First-principles data

## AlB2-type magnesium diboride (P6/mmm), under biaxial strain of -1.6% in the (11-20) plane
PBEsol results
mean atomic volume: 9 Å³/atom
measured: unstrained MgB2 (P6/mmm): volume = 9.68 Å³/atom (diffraction)

## hexagonal BaTaSe<sub>3</sub> (P6<sub>3</sub>/mmc)
PBE results
mean atomic volume: 27 Å³/atom

## zincblende aluminum monophosphide (F-43m), at 2 GPa
GFN1-xTB (tight binding) results
mean atomic volume: 21 Å³/atom

## hexagonal GeSiAs<sub>2</sub> (P6<sub>3</sub>/mmc)
r2SCAN+rVV10 results
mean atomic volume: 23 Å³/atom

## CsMo3S6 (P-62m)
r2SCAN+rVV10 results
mean atomic volume: 24 Å³/atom

## CrB-type niobium monoboride (Cmcm)
PBE results
mean atomic volume: 11 Å³/atom
measured: volume = 11.39 Å³/atom (diffraction)

## tetragonal MnCu<sub>3</sub>Ge<sub>2</sub> (P4mm)
r2SCAN+rVV10 results
mean atomic volume: 14 Å³/atom

## Ag (Fm-3m), at 1.5 GPa
PET-OMAD-S (machine-learned potential) results
mean atomic volume: 16 Å³/atom
measured: Ag (Fm-3m) at ambient pressure: volume = 17.05 Å³/atom (293 K, diffraction)

## rhombohedral Li<sub>2</sub>ScIO<sub>6</sub> (R3)
r2SCAN results
mean atomic volume: 10 Å³/atom

## monoclinic Li<sub>3</sub>Y<sub>4</sub>Ir<sub>2</sub>I<sub>6</sub> (Pm)
r2SCAN+rVV10 results
mean atomic volume: 28 Å³/atom

## TlFe2S3 (Cmcm)
r2SCAN results
mean atomic volume: 23 Å³/atom
measured: volume = 22.03 Å³/atom (diffraction)

## cubic strontium selenate (SrSeO<sub>4</sub>) (F-43m)
PBEsol results
mean atomic volume: 17 Å³/atom
measured: SrSeO4 (P21/c): volume = 14.52 Å³/atom (diffraction)